Calculated properties

With PBEsol, we obtain for potassium tantalum oxide (KTaO<sub>3</sub>) (Pm-3m, no. 221) (at 6 GPa) a V/N of 12.4 Å³ per atom. Measurements on KTaO3 (Pm-3m) at ambient pressure find a volume of 12.69 Å³/atom (298 K, diffraction).